Calculated properties

| compound | symmetry | case | observed | functional | remark | result |
|---|---|---|---|---|---|---|
| C₆HCl₄NO₂ | P-1, no. 2 | - | volume = 16.62 Å³/atom (293 K, diffraction) | r²SCAN+rVV10 | - | volume per atom 16 Å^3/atom |
| HfZrBiP | P-3m1 | - | - | r2SCAN | - | Zr NQCC (absolute value) 4.46 MHz; frequency of the uppermost Zr NQR line 1.34 MHz; EFG V_zz (Bi) -14.2 ×10²¹ V/m²; Bi quadrupolar asymmetry parameter η_Q 0.00; Bi NQCC (absolute value) 145 MHz; frequency of the uppermost Bi NQR line 24.1 MHz |
| LiAlSi₂C₃ | Cmc2₁, no. 36 | - | - | DD-r²SCANH | - | theoretical bandgap energy 3.5 eV |
| CsAuF₃ | C2/m, no. 12 | - | - | r2SCAN | - | m*_DOS (electrons) 3.5 m_0; CB effective density of states at room temperature 1.7e+20 cm^-3; energy distance from the lowest conduction band to the next 2.62 eV; effective mass of holes 1.4 m_0; m_dh* 4.3 m_0; valence-band effective DOS at room temperature 2.2e+20 cm^-3 |
| Sr₂PdAg₂ | C2/m, no. 12 | - | - | r2SCAN | - | average atomic basin volume of strontium from Bader analysis 21.2 Å³; average atomic basin volume of palladium from Bader analysis 28.7 Å³; average atomic basin volume of silver from Bader analysis 31.8 Å³ |
| ZnAl₂Se₂S₂ | C2, no. 5 | - | - | r2SCAN | - | elastic tensor component C11 102 GPa; elastic tensor component C12 38.5 GPa; elastic tensor component C13 11.6 GPa; elastic tensor component C22 74.0 GPa; elastic tensor component C23 37.2 GPa; elastic tensor component C33 86.6 GPa |
| Ba2LuSi2O2S4F3 | P4/mmm | - | - | PBEsol, at the ground state's structure | - | estimated E_C − E_5d(Ce³⁺) 1.06 eV |
| τ4-FeAl₃Si₂ | Pbcn, no. 60 | - | - | PBEsol | - | electron-phonon resistivity at 300 K 56 μΩ-cm |
| Sc₃Si₅ on top of InAs (001) | - | - | - | r²SCAN with HSE06 band edges | this method failed a lab check: a barrier's change between two contacts on one III–V crystal; this method failed a lab check: a barrier's change between two nitrides or other such compounds on Si or Ge | Schottky barrier height for electrons -0.651 eV; Schottky barrier height for holes 0.900 eV |
| La₃Ru₂Zn | P4/mmm, no. 123 | - | - | r2SCAN | - | Zn NQCC (absolute value) 7.02 MHz; frequency of the uppermost Zn NQR line 2.11 MHz |
| K₂HgNpS₄ | P2/m, no. 10 | - | - | r²SCAN+rVV10 shifted to the HSE06 gap | - | long-wavelength index of refraction 2.37; electronic part of the relative permittivity (ε_el) 5.60; refractive index n (λ = 589 nm) 2.53; birefringence Δn at long wavelengths 0.268; birefringence at 589 nm 0.446; E_onset (direct absorption, α = 1/μm) 2.00 eV |
| LiTaO₃ | Cmcm, no. 63 | electron carriers | - | HSE06 + SOC | - | peak relaxation-time-normalized power factor at room temperature with S at least 100 μV K⁻¹ in absolute value 7.4 ×10¹⁰ W/(m K² s) |
| SrSiN₂ | I-42d, no. 122 | - | - | PET-OMat-S+D3(BJ) (machine-learned potential) | - | elastic tensor component C44 92.26 GPa; Poisson's ratio (Voigt–Reuss–Hill average) 0.270; polycrystalline longitudinal sound velocity 7.208 km s⁻¹; S-wave velocity of the polycrystalline material 4.046 km s⁻¹; θ_D^el 568.7 K |
| RbAg₃Te₂ | C2/m, no. 12 | (111) facet, Ag termination above Te, from the bulk band edges | - | r²SCAN+rVV10 | - | surface electron affinity 3.7 eV |
| Ag₂BiO₃ | Pnn2, no. 34 | - | - | r²SCAN + SOC | The undoped crystal's own electrons and holes change the coefficient by 10 μV/K or more up to 10¹⁹ per cm³ at 900 K, and the second set's often at heavier doping and lower temperature too. Those values hang on the gap, and on giving electrons and holes the same relaxation time. r2SCAN usually makes a gap too narrow. HSE06 gives these bands a gap of 1.50 eV | intrinsic σ/τ at 600 K 0.00096 ×10¹⁸ per Ω m s; intrinsic σ/τ at 900 K 0.030 ×10¹⁸ per Ω m s |
| BaFeAl₄ | Pmma, no. 51 | - | - | r2SCAN | - | maximum local spin magnetic moment μ_spin within a sphere 1.90 Bohr magnetons |
| P₂Te₄O₁₃ | P2₁/c, no. 14 | - | - | r²SCAN+rVV10 | - | K_0 50 GPa |
| Ru₂VIn | P4/mmm, no. 123 | - | - | r2SCAN | - | L* 81; a* 2; CIELAB b* -2; C* (CIELAB color) 3 |
| Bi₂CuScSe₅ | Cmc2₁, no. 36 | - | - | r²SCAN+rVV10 | - | E_hull 28 meV atom⁻¹; cohesion energy 3.79 eV/atom; mass density 6.80 g/cm3; formation energy E_f calculated with spin–orbit coupling (SOC) -0.743 eV/atom |
| cubic TiS₂ | Fd-3m, no. 227 | +2% biaxial strain in (110), no Poisson relaxation | - | LDA | - | energy relative to the unstrained structure 6.228 meV atom⁻¹; average in-plane stress (tensile positive) 2.657 GPa |
| MoSeTe | P6₃mc, no. 186 | neutral vacancy on the Se sublattice (V_Se), 24-atom supercell | - | LDA | - | theoretical gap between the highest occupied and lowest unoccupied levels 0.048 eV |
| MnInF₃ | Ama2, no. 40 | - | - | r²SCAN+U | - | mean-field transition temperature T_MF 28 K; Weiss temperature -27 K; energy span of the magnon dispersion 3.0 meV |
| AlTi₄Se₄S₄ | F-43m, no. 216 | - | - | r2SCAN | - | Se quadrupolar asymmetry parameter η_Q 0.01; EFG V_zz (S) -0.54 ×10²¹ V/m²; S quadrupolar asymmetry parameter η_Q 0.08; S NQCC (absolute value) 0.898 MHz; frequency of the uppermost S NQR line 0.450 MHz |
| SrAgW₂O₈ | P-1, no. 2 | - | - | r2SCAN | - | K/G 1.91; compressional wave velocity 4.15 km s⁻¹; transverse wave speed c_T 2.30 km s⁻¹; v_m 2.57 km s⁻¹; Debye temperature 317 K; κ_L,min 0.84 W/(m K) |
| SnGe₂Si₂C | P1, no. 1 | - | - | HSE06 | - | E_form 0.3 eV/atom |
| Pd (111)/Ti₂N (111) | - | - | - | r²SCAN+rVV10 | this method failed its lab check | ideal work of separation (W_sep) 3.97 J m⁻²; W_ad (capped at 2γ_metal) 3.78 J m⁻²; contact angle 0 ° |
| Sc₄AuC₂P | P-6m2, no. 187 | - | - | r2SCAN | - | abs. cross section per particle volume (small sphere in water, 400–700 nm) 15 μm²/μm³; abs. cross section per particle volume (small sphere in water, 700–1350 nm) 5.3 μm²/μm³ |
| CaNiAl₄ | Pmma, no. 51 | - | - | r2SCAN | - | plasma energy ħω_p 3.33 eV; RMS Fermi velocity 5.85 ×10⁵ m/s; interconnect figure of merit ρλ 29.2 ×10⁻¹⁶ Ω m²; minimum plasma frequency 3.13 eV; largest principal plasma frequency 3.59 eV; resistivity × MFP along the best axis 27.8 ×10⁻¹⁶ Ω m² |
| FeNpBr₆ | P-31m, no. 162 | - | - | r²SCAN+U+rVV10 | - | electron effective mass along the c axis 7.2 m_0 |
| As₂SeS₂ | P2₁/c, no. 14 | F on the Se site (F_Se) | - | r²SCAN+rVV10 with HSE06 band edges | - | zero-phonon line for hole capture in charge state 0 1.02 eV; relaxation energy E_rel (hole capture, initial charge 0) 0.70 eV; mean phonon energy ħω for hole capture at q = 0 14 meV; lower limit of the Huang-Rhys parameter for hole capture at q = 0 49.6; classical NMP hole-capture barrier (initial charge state 0) 0.04 eV |
| CdNp₄O₁₂ | C2/m, no. 12 | - | - | r²SCAN+U | - | E_hull 88 meV atom⁻¹; mass density 7.62 g/cm3 |
| Sc₂PdCu | P4/mmm, no. 123 | - | - | MS-PBEl | - | volume per atom 18 Å^3/atom |